Computed values

Na2CdO2 in P2_1/c by r2SCAN => atomic volume 15 Å³ per atom
C4H14Br2N2 in P21/c by r2SCAN+rVV10 => atomic volume 10 Å³ per atom [measured: volume 10.26 Å³/atom (293 K, diffraction)]
BaSrBi2O6 in P21 by r2SCAN => atomic volume 16 Å³ per atom
NaFeH3 in P63/mmc, spins parallel by AM05 => atomic volume 10 Å³ per atom
Sr5Ga5Si in P-6m2 by r2SCAN => atomic volume 27 Å³ per atom
Ba3YIn4 in P4/mmm by r2SCAN => atomic volume 35 Å³ per atom
CIN in R3m by HSE06+D3 => atomic volume 28 Å³ per atom
InN1−xAsx (x = 0.021) in P6_3mc, random mixed crystal by r2SCAN => atomic volume 16 Å³ per atom
As2Te2Se in Immm by LDA => atomic volume 25 Å³ per atom
Lu17Al6RuO36 in P1 by r2SCAN => atomic volume 12 Å³ per atom
Sc3AlAs4S16 in I-4 by PET-OMat-S (machine-learned potential) => atomic volume 27 Å³ per atom
Hg5ZnSTe5 in P3m1 by PET-OMAD-S (machine-learned potential) => atomic volume 32 Å³ per atom
Na2CePaSe4 in P2/m by r2SCAN+rVV10 => atomic volume 27 Å³ per atom
HfZr2Rh in P4/mmm by r2SCAN => atomic volume 20 Å³ per atom
PbTi3O7 in P21/m, -1% uniaxial strain along [100] by GFN1-xTB (tight binding) => atomic volume 11 Å³ per atom
ruthenium(VI) oxide in P6_322 by r2SCAN => atomic volume 10 Å³ per atom
RhIn1−xGax (x = 0.767) in Pm-3m, random mixed crystal by r2SCAN => atomic volume 14 Å³ per atom
thorium oxide telluride in P4/nmm by optB88-vdW => atomic volume 22 Å³ per atom [measured: volume 21.47 Å³/atom (diffraction)]
CaLaPt4 in F-43m by r2SCAN+SOC => atomic volume 19 Å³ per atom
Ga2SeTe2 in Imm2, +3% biaxial strain in the (001) plane by PBEsol => atomic volume 30 Å³ per atom
Sc9Sb5O5 in P4/n by r2SCAN+rVV10 => atomic volume 19 Å³ per atom
CoPdO3 in R3c by PET-OMAD-S (machine-learned potential) => atomic volume 10 Å³ per atom
CaNi31 in I4/mmm by r2SCAN => atomic volume 11 Å³ per atom
Sc2Mo4Al3C3 in C2/c by r2SCAN => atomic volume 14 Å³ per atom